Computed values

| crystal | symmetry | case | method | remark | result | experiment |
|---|---|---|---|---|---|---|
| 2H-TaTe$_{2}$ | - | - | r2SCAN+rVV10 | - | ρ$_{calc}$ 8.75 g/cm3; E$_{compound}$ − E$_{competing}$ phases 26 meV atom⁻¹; density of states at the Fermi energy 0.46 per eV per atom | TaTe2 (C2/m): density 9.4 g/cm³ |
| tetragonal KAuPo | I4$_{1}$md | - | r2SCAN+rVV10 | - | volume per atom 32.9 Å3/atom | - |
| hexagonal Li$_{3}$Sb | P6$_{3}$/mmc | neutral O in an interstitial position ($\mathrm{O_{i}}$), 24-atom simulation cell | GGA-PBEsol | - | maximum displacement of a host atom from its unrelaxed position 1.066 Å | - |
| 3R-CuAlO$_{2}$ | - | - | GGA-PBEsol | - | lowest zone-center optical phonon frequency (negative if imaginary) 154.8 cm^-1; lattice thermal conductivity at 300 K, averaged over x, y and z 60.44 W m⁻¹ K⁻¹; 300 K lattice thermal conductivity (LTC) transverse to the c axis 55.20 W m⁻¹ K⁻¹; average κ$_{L}$ at 300 K (isotopically pure) 61.29 W m⁻¹ K⁻¹ | thermal conductivity 3.5 W/(m K) (delafossite, 298 K), thermal conductivity 3.5 W/(m K) (delafossite, 298 K, bulk material) |
| trigonal Ta$_{2}$VCN$_{2}$ | P3m1 | - | GGA-PBEsol | - | ΔH$_{f}$ -0.95 eV/atom | - |
| GeSSe | - | 2D form, in-plane ε$_{xx}$ = ε$_{yy}$ = +2% | WC | doubtful | ionisation energy 6.54 eV | - |
| trigonal BaZnO$_{2}$ | P3$_{1}$21 | - | r2SCAN, averaged at 300 K | - | average hole effective mass 4.03 m_0 | - |
| YBCO (Ba2YCu3O7) | - | - | GGA-PBEsol | - | volume per atom 12.9 Å3/atom | volume 13.28 Å³/atom (diffraction) |
| orthorhombic Re$_{2}$FeB | Cmcm | - | r²SCAN | - | total magnetic moment per atom 0.59 μB per atom | - |
| NiAs-type NbS | - | +3% biaxial strain parallel to (0001), zero out-of-plane strain | CHGNet 0.3.0 (machine-learned potential) | - | lowest zone-center optical phonon frequency (negative if imaginary) -148.9 cm^-1 | - |
| orthorhombic Fr$_{2}$Sr$_{2}$BiAs | Pmma | - | the RPA on the volume (on PBEsol's orbitals) | - | RPA atomic volume 45.71 Å3/atom | - |
| NbVO5 | P4/n | - | HSE06 | - | computed electronic band gap 3.23 eV | - |
| rhombohedral RbSc(CO$_{3}$)$_{2}$ | R$\bar{3}$ | - | r²SCAN | - | ρ$_{calc}$ 3.06 g/cm3; cohesive energy per atom 5.97 eV/atom | - |
| LiMnGeF7 | P-3 | - | r2SCAN+rVV10 | - | ΔH$_{f}$ -2.89 eV/atom | - |
| CaFe4Au3O12 | Im-3 | - | r2SCAN+U | - | highest magnetic moment on any atom 3.92 μ_B; J$_{s}$ 0.00 T; magnitude of the spin polarisation P at the Fermi energy 0.0 %; FM stabilisation energy against the most favourable competing order -37 meV per magnetic atom | - |
| orthorhombic MnCuP | Pnma | - | r2SCAN linear response, Monte Carlo | - | Néel temperature from linear-response theory 662 K | - |
| hexagonal TlOs$_{3}$O$_{9}$ | P6mm | - | r²SCAN | - | computed electronic band gap 0.00 eV | - |
| SrSb2S4 | R-3m | - | r2SCAN+rVV10 | - | m*$_{DOS}$,e 0.78 m_0; electron effective mass in the lightest direction 0.22 m_0; splitting between the lowest and next conduction bands at the conduction band minimum 0.36 eV; m*$_{DOS}$,h 1.76 m_0; effective hole mass m$_{h}$* along the direction of smallest mass 1.51 m_0; maximum eigenvalue of the hole effective-mass tensor 2.53 m_0 | - |
| monoclinic V$_{5}$S$_{8}$ | C2/m | - | r²SCAN | - | ρ$_{calc}$ 3.76 g/cm3; E$_{compound}$ − E$_{competing}$ phases -21 meV atom⁻¹; cohesive energy per atom 4.81 eV/atom | density 3.9 g/cm³ (single crystal, F2/m setting, measured density) |
| tetragonal GaAl$_{2}$P$_{3}$ | I$\bar{4}$m2 | - | GGA-PBEsol | - | lowest zone-center optical phonon frequency (negative if imaginary) 107.2 cm^-1; lattice thermal conductivity at 300 K, averaged over x, y and z 39.40 W m⁻¹ K⁻¹; 300 K lattice thermal conductivity (LTC) transverse to the c axis 43.94 W m⁻¹ K⁻¹; average κ$_{L}$ at 300 K (isotopically pure) 40.21 W m⁻¹ K⁻¹ | - |
| tetragonal Na$_{4}$Sr$_{5}$Mn$_{2}$Te$_{9}$ | I4/mmm | - | r²SCAN | - | volume per atom 33.5 Å3/atom | - |
| trigonal Cs$_{3}$LaV$_{2}$O$_{8}$ | P$\bar{3}$m1 | - | r2SCAN+rVV10 | - | ρ$_{calc}$ 4.61 g/cm3; E$_{compound}$ − E$_{competing}$ phases -16 meV atom⁻¹; cohesive energy per atom 5.62 eV/atom | - |
| trigonal Be$_{2}$SiF$_{8}$ | P$\bar{3}$m1 | - | r2SCAN+rVV10 | - | total magnetic moment per atom 0.00 μB per atom | - |
| cubic Li$_{4}$H$_{3}$I | Pm$\bar{3}$m | - | PET-OMAD-S (machine-learned potential) | - | ΔH$_{f}$ -0.34 eV/atom | - |
| cubic Ba$_{2}$NbRuO$_{6}$ | Fm$\bar{3}$m | La dopant on a Ba site ($\mathrm{La_{Ba}}$), substitution level 1/8 | GGA-PBE | - | energy of substitution -1.07 eV | - |
| tetragonal Cu$_{8}$Ge$_{2}$S$_{9}$ | I$\bar{4}$m2 | - | r²SCAN | - | ΔH$_{f}$ -0.25 eV/atom | - |
| Sb2AlP3 | I-4m2 | - | r2SCAN+D3(BJ) | - | volume per atom 24.8 Å3/atom | - |
| Rb2ZnTiO4 | Cc | - | r²SCAN | - | ρ$_{calc}$ 4.21 g/cm3; E$_{compound}$ − E$_{competing}$ phases 6 meV atom⁻¹; cohesive energy per atom 4.75 eV/atom | - |
| double perovskite Ba$_{2}$MgTeO$_{6}$ | - | - | HSE06 | - | computed lowest direct bandgap 4.11 eV; ρ$_{calc}$ 6.48 g/cm3; E$_{compound}$ − E$_{competing}$ phases -70 meV atom⁻¹ | - |
| rhombohedral In$_{2}$NP | R3m | - | PET-OMAD-S (machine-learned potential) | - | single-crystal elastic constant C44 28.93 GPa; ν (Hill average) 0.322; Vickers hardness predicted by an empirical model 5.226 GPa; polycrystalline longitudinal sound velocity 4.829 km s⁻¹; S-wave velocity of the polycrystalline material 2.475 km s⁻¹; θ$_{D}$ from elastic constants 303.2 K | - |
| β′-AgZn | - | - | r²SCAN | - | ρ$_{calc}$ 9.29 g/cm3; cohesive energy per atom 2.20 eV/atom; density of states at the Fermi energy 0.23 per eV per atom | - |
| cubic AlP | - | - | HSE06@PBE | - | computed electronic band gap 2.31 eV | band gap 2.45 eV (300 K) |